Calculated properties

Task: estimate the DFT-r2SCAN result for TlK [#64].
Answer: formation energy per atom -0.18 eV/atom
When it is measured, the formation enthalpy is -13.5 kcal/mol (298 K).

Q: What does DFT-r2SCAN give for LiAlGeO4 [Imma]?
A: The formation energy per atom is -2.48 eV/atom.

Q: What does DFT-r2SCAN give for Sn<sub>2</sub>Eu<sub>6</sub>NCl [#225]?
A: The formation energy per atom is -1.14 eV/atom.

Task: estimate the Boltzmann equation in PET-MAD, on a structure that the potential relaxed and DFT didn't result for CsGaS2-mC16 [C2/c] (temperature: 300).
Answer: average κ<sub>L</sub> at room temperature (MLIP, BTE) 1.40 W/m·K, phonon thermal conductivity in the direction of highest conductivity at room temperature from Boltzmann transport calculations with an ML potential 3.16 W/m·K, smallest eigenvalue of κ<sub>lat</sub> (ML potential, phonon BTE, T = 300 K) 0.50 W/m·K, κ<sub>L</sub>,max/κ<sub>L</sub>,min at room temperature (MLIP, BTE) 6.25, average isotopically pure lattice thermal conductivity at room temperature (BTE, machine-learning potential) 1.44 W/m·K and average phonon linewidth as a percentage of frequency at room temperature from a BTE calculation with a machine learning potential (MLP) 4.9 %

Task: estimate the r²SCAN+D4 result for SbICl8 [Cm].
Answer: cell volume per atom 31.5 Å³ per atom
In experiments on SbICl8 (P41), the volume is 29.48 Å³/atom (diffraction).

Q: What does an optimally tuned hybrid give for tetragonal LiBO<sub>2</sub>?
A: The calculated energy band gap is 11.13 eV.
Measurements on LiBO2 (P21/c) find an optical gap of 7.56 eV (vacuum-UV transmission cutoff).

Q: What does DFT-r2SCAN give for HfMgO<sub>3</sub> [#161]?
A: The calculated minimum direct band gap is 5.92 eV.

Task: estimate the r²SCAN+D4 result for HTeO<sub>2</sub>Cl [#19].
Answer: net magnetization 0.00 μB/atom

Task: estimate the DFT-r2SCAN result for SnTi<sub>2</sub>N [#166].
Answer: crystal density 6.46 g/cm³, crystal binding energy relative to isolated atoms 5.48 eV/atom and DOS(E<sub>F</sub>) 0.63 per eV per atom

Q: What does r²SCAN+rVV10 give for CdRb<sub>2</sub>F<sub>4</sub> [#139]?
A: The ε<sub>s</sub> is 9.8.

Q: What does DFT-HSE06 give for Rb2SrCl4 [I4/mmm]?
A: The calculated minimum direct band gap is 6.03 eV.

Q: What does DFT-PBEsol give for Sn<sub>2</sub>SrPbO<sub>6</sub> [#187] (under 6 GPa pressure)?
A: The cell volume per atom is 14.1 Å³ per atom.

Task: estimate the DFT-r2SCAN result for V<sub>8</sub>MgO<sub>9</sub> [#59].
Answer: largest atomic magnetic moment 2.08 μ_B

Q: What does optB88-vdW give for Cs2NaSbCl6 double perovskite [Fm-3m]?
A: The formation energy per atom is -1.82 eV/atom.

Task: estimate the r²SCAN+rVV10 result for Bi<sub>2</sub>Sr<sub>2</sub>O<sub>2</sub>Se<sub>3</sub> [#12].
Answer: formation energy per atom -1.72 eV/atom

Q: What does PW91 give for Sn<sub>2</sub>Ag [#225] (in the PtSn<sub>2</sub> lattice) (remark: doubtful)?
A: The near-Fermi-level density of states (DOS, window half-width ≈ 0.2 eV) is 0.500 states/eV per atom and the ⟨v<sub>F</sub>⟩ is 10.57 10⁵ m/s.

Task: estimate the DFT-HSE06 result for HfTeO<sub>5</sub> [#2].
Answer: calculated minimum direct band gap 4.52 eV

Task: estimate the DFT-PBEsol result for Cu<sub>3</sub>Ni [#221] (remark: without LO-TO splitting).
Answer: highest phonon wavenumber at q = 0 (without LO–TO splitting) 278 cm^-1

Task: estimate the r²SCAN+rVV10 result for NaOH·4H2O [Amm2].
Answer: crystal density 1.51 g/cm³, E<sub>hull</sub> (compound itself excluded from the hull) 37 meV per atom and crystal binding energy relative to isolated atoms 3.56 eV/atom

Q: What does r²SCAN+rVV10 give for InTlTe [#164]?
A: The cell volume per atom is 32.4 Å³ per atom.

Q: What does r²SCAN+rVV10 give for GdNaSe<sub>2</sub> [#166]?
A: The crystal density is 5.47 g/cm³, the E<sub>hull</sub> (compound itself excluded from the hull) is -131 meV per atom and the crystal binding energy relative to isolated atoms is 4.66 eV/atom.

Q: What does DFT-r2SCAN give for PbTh<sub>3</sub>N [#221]?
A: The shear modulus G is 30 GPa and the Young's modulus is 81 GPa.

Q: What does rev-vdW-DF2 give for a two-dimensional structure of ZnPS<sub>3</sub> [#12] (1L nanosheet)?
A: The cleavage energy E<sub>cl</sub> is 0.29 J m-2.

Q: What does DFT-PBEsol give for Al<sub>2</sub>RhMo [#123]?
A: The lowest zone-centre optic mode frequency (negative when imaginary) is 71.60 cm^-1.